LaPt3Ge (Cmcm) was studied in DFT-r2SCAN, where its magnitude of the Ge quadrupole coupling constant equals 30.7 MHz and its highest nuclear quadrupole resonance frequency of germanium equals 4.97 MHz.
Within r2SCAN+rVV10 shifted to the HSE06 gap, HoCaNaBr6 (P-31c) is found to have a refractive index perpendicular to the c axis at 589 nm of 1.84 and an index of refraction for c-polarized light (589 nm) of 1.82.
Zr6Ag7F31 (R-3) (+1% uniaxial strain along [11-20]) was studied in DFT-HSE06, where its cell length c equals 9.876 Å, its density equals 5.560 g/cm3, its mean nearest-neighbor separation equals 2.172 Å, its shortest center-to-vertex distance in the Ag coordination polyhedron equals 2.470 Å, its first-shell Ag bond distance (max.) equals 3.210 Å and its average lateral strain equals -0.363 %. As measured, unstrained Zr6Ag7F31 (R-3) has a = 14.009, c = 9.79 Å.
Within r2SCAN+rVV10, CrPd3Te8 (C2/m) is found to have a g(EF) of 0.32 per eV per atom.
Within DFT-r2SCAN, Cu2Tl3O4 (C2/c) is found to have an effective mass mn* for electrons 23° away from the c axis of 1.0 m0, a conduction-band effective mass 23° off the bc-plane normal of 1.8 m0 and a b-axis electron effective mass of 5.0 m0.
Within r2SCAN+rVV10, Si0.95H0.05 glass (density 2.312 g/cm³) (remark: a learned potential made the glass) is found to have a phonon heat capacity Cv(500 K) in the harmonic approximation of 0.844 kJ/(kg K) and a phonon heat capacity Cv(600 K) in the harmonic approximation of 0.867 kJ/(kg K).
Within r2SCAN+rVV10, Bi4PtPd (P4/mmm) is found to have an electric field gradient (EFG) Vzz at bismuth nuclei of 5.16 ×10²¹ V/m² and an asymmetry parameter η of the Bi EFG tensor of 0.85.
V3SrCs2F12 (C2/m) was studied in r2SCAN+U, where its ΔHf equals -3.37 eV per atom.